Computed values

MnFeSn₄ (I4/mcm, no. 140) / DFT-r2SCAN / nearest-neighbour bond length d(Fe–Sn): 2.81 Å / nearest-neighbour bond length d(Mn–Fe): 2.81 Å
Hf₂TaFe₅B₂ (P4/mbm, no. 127) / DFT-r2SCAN / average Bader volume of Hf: 12.1 Å³ / average Bader volume of Ta: 14.0 Å³ / average Bader volume of Fe: 12.4 Å³ / average Bader volume of B: 8.8 Å³
Ho2NiB4O10 (P21/c) / r2SCAN+U / shear modulus: 130 GPa / Young's modulus E: 325 GPa / Poisson's ratio: 0.25 / calculated density: 6.49 g/cc / bulk modulus B: 214 GPa / A^U: 0.04
La₆AsP₂Se₃ (C2/m, no. 12), neutral native As interstitial (Asᵢ), 36-atom cell / BEEF-vdW / DOS within ~0.4 eV of EF: 0.427 states/eV per atom
AgAlSiS₄ (I-4, no. 82), -0.5% biaxial strain in the (001) plane / DFT-PBEsol / lowest Γ-point phonon frequency excluding acoustic modes (imaginary reported as negative): 65.23 cm⁻¹ / direction-averaged optical dielectric constant: 5.751 / isotropically averaged refractive index n(λ → ∞): 2.398 / ne − no: 0.005
WC-type HfS (P-6m2) / DFT-r2SCAN / shear modulus: 101 GPa / Young's modulus E: 251 GPa
Er₄Ir₃Pt₉ (Pm-3m, no. 221) / DFT-r2SCAN / atomic volume: 17 Å^3/atom
LaO(NO₃) (Pcca, no. 54) / r2SCAN+rVV10 / bandgap pressure coefficient αP: -64.0 meV/GPa / theoretical slope of Eg versus the natural logarithm of volume: 4.01 eV / theoretical direct-gap volume deformation potential aV: 3.87 eV / bulk modulus B: 62.7 GPa
AgPbAsS3 (P21/c), Tl on Pb's site, in the growth that favours it most / r2SCAN with HSE06 band edges / formation energy for EF in the middle of the band gap: -0.04 eV
Ta₂W₃Mo₂ (C2/m, no. 12) / DFT-r2SCAN / electronic density of states N(EF) with SO coupling: 0.43 per eV per atom
Ca2W2N5 (C2/m), +1.5% shear strain between [010] and [001] / DFT-r2SCAN / DOS within ~0.2 eV of EF: 0.175 states/eV per atom / total energy per atom referenced to zero strain: 0.633 meV per atom / τ_shear: 0.922 GPa
WSe₂ (P-6m2, no. 187) / DFT-HSE06 / theoretical largest spacing between adjacent energy levels near the Fermi level: 1.569 eV / theoretical energy gap between occupied and unoccupied states: 1.569 eV [experiment: WSe2 (P-6m2): optical gap = 1.65 eV (film, 1 layer, A exciton absorption peak)]
YMo₂Al₄ (I4/mmm, no. 139) / DFT-r2SCAN / unscreened Drude plasma energy: 3.59 eV / minimum unscreened plasma energy over polarizations: 3.39 eV / lowest plasmon energy: 16.96 eV / percentage of solar radiation absorbed by an opaque slab: 46 % / VLT (10 nm film): 29 % / hyperbolic bandwidth: 0.00 eV
BaRh₂GaSn (I4mm, no. 107) / DFT-r2SCAN / interband ε2 at 0.5 eV: 29 / interband ε2 at 0.75 eV: 22 / interband ε2 at 1 eV: 22 / interband ε2 at 1.25 eV: 27 / interband ε2 at 1.5 eV: 22 / interband ε2 at 2 eV: 16
Ti5Ga (Cmmm) / MACE-MPA-0 (machine-learned potential) / G_VRH: 31.37 GPa / Young's modulus (Voigt–Reuss–Hill average): 86.15 GPa / Voigt-Reuss-Hill Poisson ratio ν_VRH: 0.373 / speed of sound (longitudinal, polycrystalline): 5.501 km s⁻¹ / transverse sound velocity vt of the polycrystalline aggregate: 2.474 km s⁻¹ / Debye temperature derived from elastic moduli: 325.1 K
Zn₃Ni₂Mn₄O₁₂ (C2/c, no. 15) / r2SCAN+U / shear modulus: 70.2 GPa / Young's modulus E: 187 GPa / Poisson's ratio: 0.33 / calculated density: 5.54 g/cc / bulk modulus B: 183 GPa / A^U: 0.58
CuAsO₃ (R-3, no. 148) / DFT-r2SCAN (remark: has imaginary modes) / most imaginary phonon frequency: -39 cm⁻¹
litharge (PbO), Pb-site La (La(Pb)) / DFT-HSE06 (remark: further charges may be stable) / charge-state transition level (0/+) referenced to the VBM: 1.94 eV / charge-state transition level (0/+) under the CBM: 0.02 eV
Y₂ScAs₂ (P4/mbm, no. 127), As-site Sb (Sb(As)), 1 in 12 / DFT-r2SCAN / DOS within ~0.4 eV of EF: 0.685 states/eV per atom
Li₄NpO₅ (I4/m, no. 87), neutral O monovacancy (V(O)) (next to 5 Li and 1 Np), 30-atom cell / PBEsol+SOC (remark: doubtful: the moment doesn't fit the electron count, so bands are partly filled on this k-mesh) / total spin moment ms of the cell: 4.049 μ_B / max. atomic spin moment ms: 1.963 μ_B / max. abs. orbital moment on a single atom: 1.954 μ_B
Y8CoAl3 (P63mc) / DFT-r2SCAN / bandgap pressure coefficient αP: -17.3 meV/GPa / theoretical slope of Eg versus the natural logarithm of volume: 0.93 eV / theoretical direct-gap volume deformation potential aV: 0.93 eV / logarithmic volume derivative of the magnetic moment: 2.75 / bulk modulus B: 53.7 GPa
diamond-cubic Ge (Fd-3m, no. 227), Ga on a lattice site next to B on a lattice site (Ga(Ge)–B(Ge)) / DFT-r2SCAN / E(d = 4.01 Å) − E(nearest pair) for q = -2 (lowest found): -0.08 eV / E(d = 4.71 Å) − E(nearest pair) for q = -2 (lowest found): -0.09 eV / E(d = 5.68 Å) − E(nearest pair) for q = -2 (lowest found): -0.14 eV
CsLuAgTe₃ (Cmcm, no. 63) / r2SCAN+rVV10 / interband ε2 at 0.5 eV: 16 / interband ε2 at 0.75 eV: 8.0 / interband ε2 at 1 eV: 5.0 / interband ε2 at 1.25 eV: 4.3 / interband ε2 at 1.5 eV: 2.4 / interband ε2 at 2 eV: 0.55
Zr₃TiC₂Se₂ (P3m1, no. 156) / DFT-r2SCAN / elastic constant C11: 290 GPa / elastic constant C12: 86.2 GPa / elastic constant C13: 95.3 GPa / elastic constant C33: 313 GPa / elastic constant C44: 129 GPa / elastic constant C14: 5.2 GPa